DFT results

[r²SCAN] MnCoPtGa (F-43m, No. 216): average volume per atom = 13 Å^3/atom
[r2SCAN+U] Ni0.75Ge0.25O (Fm-3m, No. 225), disordered solid solution (remark: The cell didn't keep the structure that is given, since its atoms moved up to 1.4 Å from their sites and it was strained by 12%, so its values are those of a distorted form): average volume per atom = 11 Å^3/atom
[r²SCAN] La3GaO6 (Cmc21, No. 36): average volume per atom = 16 Å^3/atom
[BEEF-vdW] Sr2Li2HfSe5 (C2/m, No. 12), -0.5% isotropic strain within the (001) plane (remark: doubtful: the cell may not be fully relaxed): average volume per atom = 25 Å^3/atom
[r2SCAN+rVV10] Rb3Ag3MgCl8 (R-3m, No. 166): average volume per atom = 27 Å^3/atom
[r²SCAN] Ba5SrCa2 (Cmcm, No. 63): average volume per atom = 60 Å^3/atom
[r2SCAN+SOC] Co4ZrTaSi4 (Cmmm, No. 65), -1.6% isotropic strain within the (001) plane: average volume per atom = 13 Å^3/atom
[PBEsol] ZrTiCoNiGe2 (Pm, No. 6): average volume per atom = 14 Å^3/atom
[PET-OMAD-S (machine-learned potential)] LiLuS2 (I41/amd, No. 141): average volume per atom = 19 Å^3/atom
[r²SCAN] Ba6AuScHf4O18 (Immm): average volume per atom = 14 Å^3/atom
[MACE-MPA-0 (machine-learned potential)] SrNiZnGe2 (I4mm, No. 107): average volume per atom = 19 Å^3/atom
[r²SCAN] BaTa2Se2S4 (Cm, No. 8), at 2 GPa: average volume per atom = 27 Å^3/atom
[r²SCAN] Y3Al4 (Cmcm, No. 63): average volume per atom = 24 Å^3/atom
[r²SCAN] Zr3Ru2Ir (P4/mmm): average volume per atom = 17 Å^3/atom
[r²SCAN] Ta2Mo4C5 (P2/m): average volume per atom = 11 Å^3/atom
[r2SCAN+rVV10] Mg2SiO3(OH)2 (P31m, No. 157): average volume per atom = 10 Å^3/atom
[r²SCAN] Sr7Nb6O21 (R-3, No. 148): average volume per atom = 13 Å^3/atom; vs experiment: volume 13.20 Å³/atom (diffraction)
[r²SCAN] Ti4Ru5Ge (P4/mmm, No. 123): average volume per atom = 14 Å^3/atom
[HSE06] RuCoCu2Al6 (P3m1, No. 156): average volume per atom = 15 Å^3/atom
[r²SCAN] Y2Ir4ZnSi3 (P-4m2, No. 115): average volume per atom = 17 Å^3/atom
[r²SCAN] AgRuAu2 (I-4m2, No. 119): average volume per atom = 17 Å^3/atom
[r2SCAN+U+rVV10] PdV2O6 (C2/c, No. 15): average volume per atom = 14 Å^3/atom
[r2SCAN+rVV10] C6H6ClNO2 (P21/c, No. 14): average volume per atom = 10 Å^3/atom; vs experiment: volume 11.17 Å³/atom (298 K, diffraction)
[r2SCAN+U] EuMn(CO3)2 (R-3, No. 148): average volume per atom = 12 Å^3/atom
[r²SCAN] CrPt (C2/m, No. 12): average volume per atom = 15 Å^3/atom
[ωB97X] CdSiN2 (I-42d, No. 122): average volume per atom = 12 Å^3/atom
[r2SCAN+rVV10] C18H20N2NiO4 (P-1, No. 2): average volume per atom = 8 Å^3/atom; vs experiment: volume 9.30 Å³/atom (293 K, diffraction)
[r²SCAN] Cs3BiO4 (P-1, No. 2): average volume per atom = 24 Å^3/atom
[PBEsol] Cu2Al9 (P21/c): average volume per atom = 16 Å^3/atom
[r2SCAN+U] Sr3MnO5 (P4/mmm, No. 123): average volume per atom = 14 Å^3/atom
[HSE06] Pt5Pb3 (Cmmm): average volume per atom = 19 Å^3/atom
[r²SCAN] Ni5Si (C2/m, No. 12): average volume per atom = 10 Å^3/atom